Compound & Space group & System & Method & Remark & Result & lab value \\
\hline
P63mc MgTe(10-10) on Aea2 Si2CN4(100) & - & - & r2SCAN+rVV10 with HSE06 band edges & - & Ev(film) - Ev(substrate) 2.83 eV; Ec(film) - Ec(substrate) 0.17 eV & - \\
Sc2V4O9 & No. 13 & - & r2SCAN+U shifted to the HSE06 gap & - & calculated optical absorption onset relative to Eg 0.04 eV; energy at which direct absorption first reaches 10 per micrometre 2.69 eV; α at 589 nm (direct transitions only) 0.00 per μm; maximum theoretical PV efficiency for a 0.5-micrometer-thick absorber (direct absorption only) 14.1 % & - \\
millerite (NiS) & R3m & (11-20) surface, ending in S over Ni & DFT-r2SCAN & - & mean in-plane tensile surface stress 0.5 N/m & - \\
Sc6CN2 (1 0 0) & No. 12 & 6.9 Å thick & DFT (LDA) & - & average DOS within approximately ±0.2 eV of the Fermi level 0.910 states/eV per atom & - \\
CaZn2Sb2 & No. 164 & absolute temperature 300 K & r2SCAN+rVV10 & - & median speed of heat-carrying phonons along the lowest-κ direction 1.1 km s⁻¹; median relaxation time τ of the heat carriers in the most thermally resistive direction 10 ps & - \\
KSrUBr6 & No. 163 & - & r2SCAN+U & - & E_hull 30 meV/atom; ρ 3.88 g/cm³ & - \\
ZrMn6Ge6 & No. 191 & - & r2SCAN, with independent particles & - & thin-film extinction coefficient (k) at λ = 193 nm 2.62; film n at 193 nm 1.82; thickness for OD 3 at 193 nm 40 nm & - \\
SrRh2P2 & No. 154 & - & DFT-r2SCAN & - & lowest zone-center optical phonon frequency (negative if imaginary) 107.6 1/cm & - \\
LaRh2IrGa4 & No. 166 & - & DFT-r2SCAN & - & Vzz(La) 4.50 ×10²¹ V/m²; (Vxx − Vyy)/Vzz at the La site 0.00; modulus of the lanthanum nuclear quadrupole coupling e²Qq/h 22.4 MHz; highest pure quadrupole resonance frequency of lanthanum 4.80 MHz; Vzz(Rh) -1.43 ×10²¹ V/m²; (Vxx − Vyy)/Vzz at the Rh site 0.00 & - \\
V11CrB8 & No. 10 & - & DFT-r2SCAN & - & modulus of rigidity (G) 223 GPa; Young's modulus (Y) 527 GPa; Poisson's ratio (μ) 0.18; ρ 6.00 g/cm³; bulk modulus 275 GPa; A^U 0.04 & - \\
ordered Sc0.25Al0.75N & No. 31 & - & DFT-r2SCAN & - & high-frequency dielectric constant ε∞ 4.81; wavenumber of the lowest optical phonon at the Γ point 186 1/cm; max. Gamma-point phonon frequency (incl. LO/TO splitting) 878 1/cm; average frequency of the IR-active modes 506 1/cm & - \\
RbYIn2I6 & No. 146 & - & DFT-HSE06 & - & calculated Eg 3.2 eV & - \\
Ne & No. 225 & - & DD-r2SCANH & - & calculated minimum direct band gap 22.73 eV & Ne (Fm-3m): band gap 21.58 eV (at an unstated temperature, by optical transmission, on a film) \\
ScMnGa & P4/nmm & - & DFT-PBEsol & - & bulk modulus 95 GPa & - \\
BaCdP2O7 & No. 2 & - & DFT-r2SCAN & - & cell volume per atom 14 Å³ per atom & volume 13.45 Å³/atom (diffraction) \\
MgNi5P & P4/mmm & - & DFT-r2SCAN & - & plasma energy ħω_p 3.36 eV; Fermi velocity vF (rms) 2.86 ×10⁵ m/s; ρλ 15.4 ×10⁻¹⁶ Ω m²; lowest free-carrier plasma energy 3.30 eV; highest plasma frequency ωp in any direction 3.46 eV; product of resistivity and electron mean free path along the most favourable axis 14.2 ×10⁻¹⁶ Ω m² & - \\
Cs5S3 & I4/m & - & r2SCAN+rVV10 & - & me*[001] 0.37 mₑ & - \\
SmOCl & No. 129 & mobile holes (h⁺) & DFT-HSE06 & - & thermopower S with 1e+18 carriers/cm³ at 900 K 860 uV/K; thermopower S with 1e+19 carriers/cm³ at 900 K 661 uV/K; thermopower S with 1e+20 carriers/cm³ at 900 K 463 uV/K; thermopower S with 1e+21 carriers/cm³ at 900 K 268 uV/K & - \\
LaPtCu4 & No. 187 & - & DFT-r2SCAN & - & bulk modulus 125 GPa & - \\
C9H9N3O6RbS2V & No. 2 & - & r2SCAN+rVV10 & - & 4p-projected electron count per Rb site in the occupied bands 6.0; occupied Rb 4p band centre relative to the VBM -9.33 eV; 3d-projected electron count per V site in the occupied bands 3.1; occupied V 3d band centre relative to the VBM -3.38 eV; 2p-projected electron count per C site in the occupied bands 2.6; occupied C 2p band centre relative to the VBM -5.32 eV & - \\
La6IrPt2Br3 & No. 12 & - & r2SCAN+rVV10 & - & Re(ε) at 633 nm 0.55; imaginary part of the relative permittivity at 633 nm 6.5 & - \\
LiHF & No. 69 & - & r2SCAN with spin–orbit coupling & - & magnitude of the valence-band spin splitting 0.00 meV; linear spin-splitting coefficient for holes 0.00 eV Å; conduction band spin-splitting energy 0.00 meV; conduction-band spin-splitting coefficient α 0.00 eV Å & - \\
Ho2ReO5 & No. 87 & - & DFT-HSE06 & 4f levels left out & calculated smallest direct gap 1.98 eV; calculated E_gap with SO coupling 1.81 eV; calculated spin-orbit-corrected direct band-gap energy 1.86 eV & - \\
MgPd3 & No. 194 & - & DFT-r2SCAN & - & Vzz(Mg) -0.02 ×10²¹ V/m²; Vzz(Pd) -1.49 ×10²¹ V/m²; (Vxx − Vyy)/Vzz at the Pd site 0.03; modulus of the palladium nuclear quadrupole coupling e²Qq/h 23.7 MHz; highest pure quadrupole resonance frequency of palladium 7.11 MHz & - \\